Computed values

At the r2SCAN+rVV10 level, BaAl₂TeI₆ (P1, #1) shows a calculated energy gap of 3.40 eV.
At the VASP (PBEsol) level, Zn-doped GaAs (10^18.93 cm⁻³) grown at 750 °C with an anion share of 0.5 shows a base-10 logarithm of the hole concentration per cm³ of 18.93, an acceptor level measured from the valence-band edge of 0.0212 eV, a log10 of the compensating charge density in cm⁻³ of 13.29 and a supersaturation expressed as a chemical potential difference of -0.736 eV.
According to r2SCAN, LaOsGe₃ (I4mm, #107) has a density of 9.00 g/cm3, an E_compound − E_competing phases of -68 meV atom⁻¹, a cohesive energy of 5.30 eV atom⁻¹ and a density of states at the Fermi energy of 0.38 per eV per atom.
According to r2SCAN, ordered Cs₀.₅Rb₀.₅O (P6₃/mmc, #194) has a cell volume per atom of 23.5 Å^3/atom.
At the r2SCAN level, Be₂Ga₂Te₄Se (C2, #5) shows an E_form of -0.47 eV atom⁻¹.
At the r2SCAN+U+rVV10 level, Cs₂LiMn₃Cl₁₂ (C2/m, #12) shows a site magnetic moment (max.) of 3.81 μ_B, a net magnetization of 0.29 T and an energy by which FM order is favored over the best competing order of 34 meV per magnetic atom.
At the r2SCAN level, UAsTe (I4/mmm, #139) (remark: the magnetic order is undecided) shows a site magnetic moment (max.) of 2.34 μ_B, a net magnetization of 0.36 T, a Fermi-level spin polarization magnitude of 76 % and an energy by which FM order is favored over the best competing order of 3 meV per magnetic atom. Measurements on UAsTe (I4/mmm) find an ordered moment of 1.29 μB (for U, neutron diffraction) and a saturation moment per atom of 0.43 μB (magnetization).
According to r2SCAN, lithium molybdenum selenide (C2/m, #12) has a density of 5.79 g/cm3, an E_compound − E_competing phases of 19 meV atom⁻¹ and a cohesive energy of 4.44 eV atom⁻¹.
At the PBE level, Sc₃TiN₄ (Pm3̄m, #221) shows a wavenumber of the lowest-lying optical phonon at the Brillouin zone centre (negative if imaginary) of 228.7 cm^-1.
At the r2SCAN level, LiPdGa (Pnma, #62) shows a density of 7.23 g/cm3, a cohesive energy of 3.45 eV atom⁻¹ and a density of states at the Fermi energy of 0.224 per eV per atom.
According to r2SCAN, BaMn₂P₂ (I4/mmm, #139) has a calculated direct gap E_g^dir of 0.59 eV.
According to revPBE, rock-salt magnesium sulfide (Fm3̄m, #225) has an electron effective mass m* of 0.35 m_0.
At the PBE level, rutile-type osmium dioxide (+3% biaxial strain in the (001) plane) shows a calculated energy gap of 0.00 eV.
At the r2SCAN level, double perovskite Sr₂YSbO₆ shows a cell volume per atom of 14.1 Å^3/atom.
At the PBEsol level, BeZnS2 (P-4m2) (-3.6% uniaxial strain along [100], other dimensions held) shows an electron effective mass m* of 0.39 m_0.
According to r2SCAN, NaBa4Al3N6 (Im-3m) has a cell volume per atom of 21.3 Å^3/atom.